First-principles data

Experiment gives CdS (wurtzite, P63mc) a hole mass of 0.8 m_e.
Q: What does PBEsol give for CdS in P3m1?
A: The hole mass (harmonic mean over directions) is 0.284 m_e.

Q: What does PBEsol give for magnesium cadmium mercury telluride (MgCdHgTe3) in Cm?
A: The hole mass (harmonic mean over directions) is 0.175 m_e, the shear modulus (Hill average) is 13.08 GPa, the Young's modulus (Hill average) is 35.33 GPa, the Poisson's ratio (Hill average) is 0.351 and the longitudinal speed of sound in a polycrystal is 3.115 km/s.

Task: estimate the HLE16 result for In2AsPSe6Te2 in P1.
Answer: hole mass (harmonic mean over directions) 0.384 m_e

Q: What does PBEsol give for La2Ba2S3OCl2 in Pm (remark: doubtful)?
A: The hole mass (harmonic mean over directions) is 3.213 m_e.

Q: What does LDA give for aluminum vanadate in Cmcm?
A: The hole mass (harmonic mean over directions) is 1.825 m_e.

Task: estimate the r2SCAN+D3(BJ) result for thortveitite-type In2Ge2O7 in C2/m (+3% shear strain between [001] and [010]) (remark: doubtful).
Answer: hole mass (harmonic mean over directions) 1.387 m_e

Q: What does PBEsol+D3 give for LaAuS2 in P21/m?
A: The hole mass (harmonic mean over directions) is 0.395 m_e.

Task: estimate the PBEsol result for wolframite InTaO4 in P2/c.
Answer: hole mass (harmonic mean over directions) 1.980 m_e

Task: estimate the PBEsol result for indium tin oxide (In2Sn2O7) in C2/m.
Answer: hole mass (harmonic mean over directions) 2.244 m_e

Q: What does TPSS give for YAlOSe2 in P4/nmm?
A: The hole mass (harmonic mean over directions) is 0.443 m_e.

Q: What does r2SCAN+SOC give for the Cs-Rb-Ca-Bi compound CsRbCa2Bi2 in P4mm?
A: The hole mass (harmonic mean over directions) is 1.040 m_e.

Task: estimate the PBEsol result for NaC9H7O7 in P-1 (-1% strain applied along the [001] axis) (remark: doubtful).
Answer: hole mass (harmonic mean over directions) 2.619 m_e

Task: estimate the PBEsol result for Sr2ZnO2Cl2 in I4/mmm.
Answer: hole mass (harmonic mean over directions) 0.711 m_e, shear modulus (Hill average) 35.15 GPa, Young's modulus (Hill average) 89.33 GPa, elastic constant C11 133.1 GPa and elastic constant C12 82.82 GPa

Task: estimate the TASK result for Sc2S2Te in P-3m1.
Answer: hole mass (harmonic mean over directions) 0.369 m_e

Q: What does LDA give for C4H8N10S8 in P-1?
A: The hole mass (harmonic mean over directions) is 1.626 m_e.

Measurements on unstrained CuGaS2 (I-42d) find a hole mass of 0.69 m_e (single crystal, Hall-effect analysis).
Task: estimate the PBEsol+D3 result for chalcopyrite CuGaS2 in I-42d (-2% uniaxial strain along [110]).
Answer: hole mass (harmonic mean over directions) 0.377 m_e